{"compound": "rhombohedral ordered Mg0.5Zn0.5O", "space_group": "#166", "method": "r²SCAN", "m_e* [m_e]": 0.31}
{"compound": "rhombohedral Mg2Sc2Pt3", "space_group": "#166", "method": "HSE12", "average DOS within approximately ±0.2 eV of the Fermi level [states/eV per atom]": 0.440}
{"compound": "trigonal LaCuS2", "space_group": "#156", "system": "[0001]–[1-100] shear strain: +2.25%", "method": "optB88-vdW", "remark": "without LO-TO splitting", "highest-frequency Γ mode without LO–TO splitting [1/cm]": 315}
{"compound": "trigonal LiAcPd2Ge2", "space_group": "#164", "method": "r²SCAN", "total DOS at the Fermi energy calculated with SOC [per eV per atom]": 0.39}
{"compound": "monoclinic Sc4Rh2Cu3", "space_group": "#12", "method": "r²SCAN", "principal component of the electric field gradient at the rhodium site [×10²¹ V/m²]": -9.13, "asymmetry parameter η of the Rh EFG tensor": 0.18}
{"compound": "inverse spinel Ni2FeS4", "space_group": "#74", "method": "r²SCAN", "principal component of the electric field gradient at the iron site [×10²¹ V/m²]": -7.52, "asymmetry parameter η of the Fe EFG tensor": 0.17}
{"compound": "CsNdZnTe3", "space_group": "Cmcm", "measured": "density = 5.45 g/cm³ (orthorhombic, 153 K, calculated from X-ray cell)", "method": "r2SCAN+rVV10", "modulus of rigidity [GPa]": 12.5, "Young's modulus (Y) [GPa]": 31.5, "Poisson's ratio (μ)": 0.26, "density ρ [g/cm3]": 5.42, "bulk modulus [GPa]": 20.1, "A^U": 2.2}
{"compound": "crednerite CuMnO2", "method": "r²SCAN", "computed lowest direct bandgap [eV]": 1.05}
{"compound": "Zr4RuZn3", "space_group": "P4/mmm", "method": "r²SCAN", "absorptive part of the interband relative permittivity at 3 eV": 15, "absorptive part of the interband relative permittivity at 5 eV": 8.3}
{"compound": "YAuInAl4", "space_group": "P4/mmm", "system": "on the lattice of YRhInAl4", "method": "HSE", "computed bandgap energy [eV]": 0.00}
{"compound": "HfxSi1−xO2 (x = 0.8)/GaN insulator-semiconductor interface", "method": "r2SCAN with hybrid band edges", "remark": "a learned potential made the glass", "valence band offset (barrier for holes from GaN into Hf0.8Si0.2O2) [eV]": 1.19}
{"compound": "TiAl(110) on top of cubic LaAlO3(110)", "method": "r2SCAN+rVV10 with HSE06 band edges", "remark": "this method failed a lab check: a barrier's change between two metals on one substrate", "Φ_Bn [eV]": 0.95, "Φ_Bp [eV]": 3.92}
{"compound": "cubic TaMnRuRh", "space_group": "#216", "method": "r²SCAN", "bulk modulus B_0 [GPa]": 232}
{"compound": "rocksalt PbTe", "space_group": "#225", "measured": "smallest direct gap = 0.32 eV (rocksalt, 300 K, direct)", "method": "r²SCAN", "computed direct gap E_g,dir [eV]": 1.089}
{"compound": "P4/mmm NbRu(101) on I41/amd HfSiO4(110)", "method": "r2SCAN+rVV10", "minimum distance across the interface d_min [angstrom]": 2.17, "interface dipole [eV]": -0.196}
{"compound": "Hf3O3N2", "space_group": "Cmcm", "system": "at 600 K", "method": "r²SCAN", "κ_L along a [W/(m K)]": 7.8, "lattice thermal conductivity along the b axis [W/(m K)]": 5.7, "phonon thermal conductivity parallel to c [W/(m K)]": 8.2}
{"compound": "MgGeO3 ilmenite", "measured": "MgGeO3 (Pbca): optical gap = 5.68 eV (polycrystal, 295 K, diffuse reflectance)", "method": "SCAN", "computed direct gap E_g,dir [eV]": 4.935}
{"compound": "cubic PbVO3", "system": "double counting: following, bands: pbesol, kelvin: 600", "method": "PBEsol+DMFT at 600 K", "magnetic-ion character at the poorer band edge in DMFT, set to 0 if gapless or if a wide band determines the gap [%]": 0.00}
{"compound": "monoclinic Cs2Rb3NaCl6", "space_group": "#12", "method": "r2SCAN+rVV10", "electron effective mass at 4° from c* [m_e]": 0.43, "effective mass of electrons at an angle of 4° to the crystallographic a axis [m_e]": 0.44, "electron effective mass along b [m_e]": 0.45}
{"compound": "orthorhombic CaBi2O4", "space_group": "#62", "method": "r²SCAN", "principal component of the electric field gradient at the calcium site [×10²¹ V/m²]": 3.09, "asymmetry parameter η of the Ca EFG tensor": 0.55, "Ca quadrupolar coupling constant C_Q (absolute value) [MHz]": 3.05, "highest-frequency Ca NQR line [MHz]": 0.632}
{"compound": "monoclinic ordered In0.5Al0.5P0.5Sb0.5", "space_group": "#8", "method": "GGA-PBEsol", "average volume per atom [Å³ per atom]": 26.9}
{"compound": "monoclinic InSiGe2C3N", "space_group": "#6", "system": "at the lattice parameters of GaSiGe2C3N", "method": "r2SCAN+D3(BJ)-ATM", "m_e* [m_e]": 0.37}
{"compound": "orthorhombic Ag6SnTe4", "space_group": "#42", "method": "r2SCAN+rVV10", "DOS at the Fermi level [per eV per atom]": 0.007}
{"compound": "TaNbNiAl5", "space_group": "Pmm2", "method": "GGA-PBEsol", "average volume per atom [Å³ per atom]": 15.1}